Simulation summary

| Formula | Space group | Case | Theory | Remark | Result | expt. |
|---|---|---|---|---|---|---|
| C12H16Cl4N2O6Pt | P-1 | - | r2SCAN+D3(BJ) | - | atomic volume 10.9 A^3/atom | volume 11.36 Å³/atom (173 K, diffraction) |
| Zn2Au8Ca | C2/m | - | r2SCAN | - | stiffness matrix element C44 45.0 GPa; stiffness matrix element C55 22.4 GPa; stiffness matrix element C66 54.8 GPa; stiffness matrix element C15 2.3 GPa; stiffness matrix element C25 7.0 GPa; stiffness matrix element C35 5.3 GPa | - |
| C8H12O2S | P21 | - | r2SCAN+rVV10 | - | E_hull 187 meV/atom; crystal binding energy relative to isolated atoms 4.49 eV/atom; calculated density 1.43 g/cm3 | - |
| Al7Cu16Zr6 | Fm-3m | - | r2SCAN | - | imaginary part of the interband dielectric function at 0.5 eV 87; imaginary part of the interband dielectric function at 0.75 eV 84; imaginary part of the interband dielectric function at 1 eV 48; imaginary part of the interband dielectric function at 1.25 eV 33; imaginary part of the interband dielectric function at 1.5 eV 27; imaginary part of the interband dielectric function at 2 eV 21 | - |
| AlGa6P5As2 | R3m | - | PET-OMat-S (machine-learned potential) | - | Hill shear modulus 45.83 GPa; Young's modulus E in the Hill approximation 113.3 GPa; second-order elastic constant C11 140.1 GPa; second-order elastic constant C12 41.51 GPa; second-order elastic constant C13 32.42 GPa; second-order elastic constant C33 150.7 GPa | - |
| SnCuRhHf (100) surface | F-43m | outermost layer half a plane of RhCu, subsurface HfSn | r2SCAN | - | E_vac − E_F 4.22 eV | - |
| Mn2Co3Ge | Cmmm | - | r2SCAN | - | enthalpy of formation -0.18 eV/atom | - |
| SrPdZnGa2 | I-4m2 | - | r2SCAN | - | stiffness matrix element C11 114 GPa; stiffness matrix element C13 64.1 GPa; stiffness matrix element C33 83.5 GPa; stiffness matrix element C66 17.2 GPa | - |
| PdLi2Cl5 | Cmcm | - | r2SCAN+rVV10 | - | σ_abs/V for a small spherical nanoparticle in water at λ = 400–700 nm 19 μm²/μm³; σ_abs/V for a small spherical nanoparticle in water at λ = 700–1350 nm 15 μm²/μm³ | - |
| UBrClF | R3m | - | r2SCAN+rVV10 | - | exfoliation energy 12.0 meV Å⁻²; energy per atom required to isolate a layer from the bulk 45 meV/atom; vacuum level difference between the two sides of the monolayer 0.16 eV | - |
| Pd4Mg4LiGeSb3 | R3m | - | r2SCAN+rVV10, for the best-conducting or the mean polarisation | - | lowest plasmon resonance energy (max-conductivity or avg. polarization) 2.09 eV | - |
| NbTaScO6 | P42nm | - | r2SCAN | - | modulus of the tantalum nuclear quadrupole coupling e²Qq/h 1184 MHz; highest-frequency Ta NQR line 253 MHz; V_zz(Nb) 5.97 ×10²¹ V/m²; Nb quadrupolar asymmetry parameter η_Q 0.35; modulus of the niobium nuclear quadrupole coupling e²Qq/h 46.2 MHz; highest-frequency Nb NQR line 7.62 MHz | - |
| Ca6Sb2AsP | P21/c | Er incorporated on the Ca sublattice, Wyckoff 4e, x = 0.37, y = 0.05, z = 0.25 | r2SCAN+rVV10 with HSE06 band edges | 4f levels left out | (+1/0) donor level above the valence band 1.57 eV; donor ionization energy (+1/0) 0.12 eV | - |
| Sn2W3Ta2 | I4/mmm | - | r2SCAN | - | calculated density 14.01 g/cm3; crystal binding energy relative to isolated atoms 6.47 eV/atom; electronic density of states at the Fermi level N(E_F) 0.81 per eV per atom | - |
| SnRu4Nb2Mg | R-3m | - | HSE06 | - | computed VBM–CBM gap 0.22 eV | - |
| K3Ta2AsSe11 | Cc | - | HSEsol | - | cell length a 14.847 angstrom; lattice parameter b 13.036 angstrom; length of lattice vector c 9.857 angstrom; angle between the a and c axes 99.74 deg | - |
| CuBa2TeO6 | C2/m | - | AM05 | - | spin moment at the Cu site 0.50 Bohr magnetons | - |
| AuGdOSe | Cmme | - | r2SCAN | - | m_e*[100] 0.60 mₑ; electron m* (∥ c) 0.90 mₑ; m_e* along b 1.4 mₑ | - |
| TiRb2I4Cl2 | C2/m | - | HSE06 | - | computed minimum direct band gap 1.97 eV; computed band gap in the presence of spin-orbit coupling 1.79 eV; computed smallest direct gap including spin–orbit coupling (SOC) 1.82 eV | - |
| Zn2Au4ScLa | R-3m | - | r2SCAN | - | real part of the dielectric constant at a wavelength of 633 nm -7.5; imaginary part of the dielectric constant at a wavelength of 633 nm 11 | - |
| BaN3Cl | P21/m | holes | HSE06 + spin-orbit coupling | The holes are so heavy that they may hop rather than move in bands, which the calculation assumes | absolute Seebeck coefficient S(T = 600 K) at doping level N = 1e+18 cm⁻³ 834 uV/K; absolute Seebeck coefficient S(T = 600 K) at doping level N = 1e+19 cm⁻³ 636 uV/K; absolute Seebeck coefficient S(T = 600 K) at doping level N = 1e+20 cm⁻³ 437 uV/K; absolute Seebeck coefficient S(T = 600 K) at doping level N = 1e+21 cm⁻³ 238 uV/K | - |
| Na2Ca3NpO6 | C2/m | - | r2SCAN | - | E_hull 0.0 meV/atom; crystal binding energy relative to isolated atoms 5.43 eV/atom; calculated density 5.03 g/cm3; ΔE_f with SOC -2.944 eV/atom | - |
| Zn2AlO6As | Aem2 | - | PET-MAD, harmonic, on a structure that the potential relaxed and DFT didn't | - | lowest Γ-point optical phonon frequency from a machine-learned potential (negative if imaginary) 81 cm⁻¹; MLIP highest zone-center phonon frequency without the non-analytical correction 892 cm⁻¹; MLIP-predicted frequency of the softest cell-doubling mode (negative for an unstable mode) 54 cm⁻¹; largest imaginary phonon frequency from a machine-learning potential (given as negative, 0 if none) 0 cm⁻¹; upper limit of the phonon spectrum predicted by an ML potential 927 cm⁻¹; mean phonon frequency ⟨ω⟩ (MLIP) 397 cm⁻¹ | - |
| interface of CdS1−xSex (x = 0.5) with In0.5Al0.5As0.6875Sb0.3125, strained to GaSb (110) | - | - | HSE06 + spin-orbit coupling | this method failed a lab check: barrier for electrons | conduction band offset (second layer relative to the first layer) 0.416 eV | - |